LiVSi2O6 clinopyroxene (C2/c) by r2SCAN+D3(BJ) → atomic volume 10.3 Å^3/atom; vs measured: volume 10.33 Å³/atom (293 K, diffraction)
rhombohedral MgScAlO4 (R3m) by MACE-MPA-0 (machine-learned potential) → atomic volume 11.1 Å^3/atom
rhombohedral diindium triselenide(10-17) slab (R3m) by DFT-r2SCAN → surface energy σ 0.35 J/m2
monoclinic Zn3TeS2 (Cc), at 300 K by DFT-r2SCAN → intragranular κ_lat along the a axis (grain size 100 nm) 5.2 W m-1 K-1, grain-interior phonon thermal conductivity parallel to b at 100 nm grain size 4.4 W m-1 K-1, phonon thermal conductivity in the c direction inside one 100 nm grain 5.0 W m-1 K-1
monoclinic CaLa2YSb4 (P2/m) by r2SCAN+rVV10 → Ca 3d projected DOS at the Fermi level (states/eV per Ca atom) 0.29, La 5d projected DOS at the Fermi level (states/eV per La atom) 0.22, La 4f projected DOS at the Fermi level (states/eV per La atom) 0.099, Y 4d projected DOS at the Fermi level (states/eV per Y atom) 0.19, Sb 5s projected DOS at the Fermi level (states/eV per Sb atom) 0.003, Sb 5p projected DOS at the Fermi level (states/eV per Sb atom) 0.69
CmVO3 (Pnma) by r2SCAN+U → mh* along c 3.3 m_0, hole effective mass along a 3.7 m_0, hole mass along the b-axis 4.9 m_0
hexagonal KAs4O6Br (P6/mmm) by r2SCAN+rVV10 → rms displacement of K along c at 298 K 0.176 Å, r.m.s. amplitude of thermal vibration of K transverse to the c-axis at T = 298 K 0.169 Å, rms displacement of As along c at 298 K 0.127 Å, r.m.s. amplitude of thermal vibration of As transverse to the c-axis at T = 298 K 0.096 Å, rms displacement of O along c at 298 K 0.142 Å, r.m.s. amplitude of thermal vibration of O transverse to the c-axis at T = 298 K 0.123 Å
Sc4Pt5Cu (P4/mmm) by DFT-r2SCAN → ωp 5.52 eV, √⟨v_F²⟩ 7.44 ×10⁵ m/s, resistivity–mean free path product (ρλ) 12.3 ×10⁻¹⁶ Ω m², lowest free-carrier plasma energy 3.14 eV, max. plasma freq. 6.39 eV, ρ × λ (best axis) 9.28 ×10⁻¹⁶ Ω m²
cubic ruthenium aluminide (111) on an orthorhombic iron diphosphide (010) substrate by r2SCAN+rVV10 → closest atomic contact across the interface 2.19 Å, interface dipole Δ -0.58 eV
Sr2CaRh4Sn3 (P-4m2) by DFT-r2SCAN → Sr 4d projected DOS at the Fermi level (states/eV per Sr atom) 0.33, Ca 3d projected DOS at the Fermi level (states/eV per Ca atom) 0.22, Rh 4d projected DOS at the Fermi level (states/eV per Rh atom) 0.44, Sn 5s projected DOS at the Fermi level (states/eV per Sn atom) 0.048, Sn 5p projected DOS at the Fermi level (states/eV per Sn atom) 0.45
Al2Ge2O7 (P21/c) by DFT-r2SCAN → principal EFG component Vzz at the Al site -1.62 ×10²¹ V/m², EFG asymmetry (Al) 0.71, unsigned quadrupole coupling constant (QCC) of Al 5.75 MHz, highest Al NQR frequency 1.60 MHz, principal EFG component Vzz at the Ge site -8.18 ×10²¹ V/m², EFG asymmetry (Ge) 0.75
Ta2O5 (Cmcm) by DFT-r2SCAN → electronic dielectric constant 4.09, ionic dielectric constant 10.7, real part of the refractive index 2.02, optical birefringence 0.051, optical reflectivity at photon energies below Eg 0.114, electronic polarizability 11.9 Å³ per formula unit; vs measured: Ta2O5 (phase not stated): electronic permittivity 4.8, refractive index 2.27 (at 488 nm)
monoclinic Fe5Al (C2/m), H_i center by DFT-r2SCAN → interstitial hydrogen binding energy -0.05 eV, ΔV on adding one H atom 3.0 Å3, M_tot(host cell + one H atom) − M_tot(host cell) 0.10 Bohr magnetons, net magnetic moment reduction caused by one added H atom -0.10 Bohr magnetons
monoclinic Y6SbP2S3 (C2/m) by DFT-r2SCAN → interband ε2 at 3 eV 6.2, interband ε2 at 5 eV 7.1
tetragonal SrVO3 (P4/mbm) by r2SCAN+U → convex hull distance ΔE_hull 0.0 meV per atom, ρ 5.39 g/cc
monoclinic K2HfF4BrCl (Cm), at 1.5 GPa by DFT-r2SCAN → lowest q = 0 optical phonon frequency ν_opt (minus sign if imaginary) 32.65 cm-1, one-third of the trace of the high-frequency dielectric tensor 2.471, mean long-wavelength refractive index 1.572
Si→N substitution at the PtSi(001)/Si(001) junction interface, 0.84×10¹⁴ per cm² by DFT-HSE06 (remark: another sort of site lies lower; this method puts another site lower; an idealized interface; the same calculation in r2SCAN failed its lab check) → energy for Si-site substitution in the third atomic layer of Si with respect to the main interfacial site 0.81 eV, relative energy when substituting for Si in the first Si atomic layer (main interface site = 0) -0.08 eV, relative energy of the interface interstitial (main interface site as zero) -1.36 eV, E(Si site, 1st atomic layer of PtSi) − E(main interface site) 0.00 eV, energy difference ΔE (Si site in the bulk-like region of PtSi minus main interfacial site) 2.70 eV
Ti2PSe2, free-standing 2D crystal by DFT-r2SCAN → work function φ 5.43 eV
rhombohedral Sc4NiRu2Sn (R-3m) by DFT-r2SCAN → G 44.5 GPa, E-modulus 119 GPa, Poisson ratio 0.34, ρ 6.61 g/cc, bulk modulus 122 GPa, universal anisotropic index 0.62
orthorhombic SrZnSi2 (Cmcm) by DFT-r2SCAN → avg. Bader charge (Sr) 1.36 e, avg. Bader charge (Zn) -0.07 e, avg. Bader charge (Si) -0.64 e
YCuSe2 (P3m1) by DFT-PBEsol → lowest q = 0 optical phonon frequency ν_opt (minus sign if imaginary) 83.18 cm-1
tetragonal K8TaMo7O24 (P4/mmm) by DFT-r2SCAN → G 131 GPa, E-modulus 325 GPa
monoclinic Tl2Cr2SnSe6 (C2/m) by r2SCAN+rVV10 → Curie-Weiss temperature θCW 57 K
tetragonal CaTi2Rh3 (P4/mmm) by DFT-r2SCAN → mean imaginary part of the interband dielectric function from 800 to 2500 nm 36
trigonal CaBe2As2 (P-3m1), mobile electrons by r2SCAN + SOC (remark: The undoped crystal's own electrons and holes change the coefficient by 10 μV/K or more up to 10¹⁸ per cm³ at 900 K, and the second set's often at heavier doping and lower temperature too. Those values hang on the gap, and on giving electrons and holes the same relaxation time. r2SCAN usually makes a gap too narrow. HSE06 gives these bands a gap of 1.14 eV) → highest power factor normalised by the relaxation time at 300 K 32 ×10¹⁰ W/(m K² s), highest power factor normalised by the relaxation time at 600 K 69 ×10¹⁰ W/(m K² s), highest power factor normalised by the relaxation time at 900 K 100 ×10¹⁰ W/(m K² s)
Ni6GaSn (P4/mmm) by r2SCAN+DMFT at 600 K with a fixed double counting, paramagnetic → energy gap from paramagnetic DMFT 0.0 eV, maximum single-axis long-lived local moment of the paramagnetic phase from DMFT 0.20 Bohr magnetons
Mg2HfRh3 (P-3m1) by DFT-r2SCAN → stiffness matrix element C11 253 GPa, stiffness matrix element C12 105 GPa, stiffness matrix element C13 99.1 GPa, stiffness matrix element C33 262 GPa, stiffness matrix element C44 71.9 GPa, stiffness matrix element C14 4.1 GPa
tetragonal CaPtCN (P4/nmm) by DFT-PBEsol → atomic volume 12.9 Å^3/atom
tetragonal Mg2Rh5SnB2 (P4/mbm) by DFT-r2SCAN → NN Rh–B separation 2.15 Å, NN Rh–Sn separation 2.67 Å, NN Mg–B separation 2.73 Å
CuAlTeSe (Cc), Si on Al's site, in the growth that favours it most by r2SCAN with HSE06 band edges → defect formation energy at the valence band maximum (q = +1) 0.08 eV, defect formation energy at the valence band maximum (q = 0) 1.51 eV, defect formation energy at the valence band maximum (q = -1) 2.98 eV, defect formation energy at the valence band maximum (q = -2) 5.48 eV, defect formation energy at the valence band maximum (q = -3) 7.98 eV
tetragonal AlBN2(102) slab (I-42d) by DFT-r2SCAN → surface ionisation energy 5.72 eV
TbFe2Zn20 (Fd-3m) by DFT-r2SCAN → atomic volume 14.6 Å^3/atom